First-principles data

monoclinic C₅H₈ClN₃ [C2/m] was studied in r2SCAN+rVV10, where its rate of change of the band gap with pressure equals -8.1 meV/GPa, its calculated volume deformation potential of the band gap a_V equals 0.12 eV, its calculated direct band gap deformation potential ∂E_g,dir/∂ln V equals -0.17 eV and its bulk modulus under hydrostatic loading equals 14.6 GPa.
Within r2SCAN+rVV10, monoclinic Mn₂SnS₆ [C2/m] is found to have a rate of change of the band gap with pressure of -150 meV/GPa, a calculated volume deformation potential of the band gap a_V of 4.01 eV, a calculated direct band gap deformation potential ∂E_g,dir/∂ln V of 4.82 eV, a fractional change in magnetic moment per fractional change in volume of 0.25 and a bulk modulus under hydrostatic loading of 26.8 GPa.
Experimentally, TiSnO3 (R-3) has a bulk modulus of 23 GPa (synchrotron powder diffraction in a diamond anvil cell to 19 GPa). monoclinic TiSnO₃ [P2₁/m] was studied in r2SCAN+rVV10, where its rate of change of the band gap with pressure equals -54.6 meV/GPa, its calculated volume deformation potential of the band gap a_V equals 2.56 eV, its calculated direct band gap deformation potential ∂E_g,dir/∂ln V equals 1.49 eV and its bulk modulus under hydrostatic loading equals 46.8 GPa.
Within r2SCAN meta-GGA, enargite-type copper selenophosphate is found to have a rate of change of the band gap with pressure of 46.6 meV/GPa, a calculated volume deformation potential of the band gap a_V of -3.33 eV, a calculated direct band gap deformation potential ∂E_g,dir/∂ln V of -3.33 eV and a bulk modulus under hydrostatic loading of 71.5 GPa.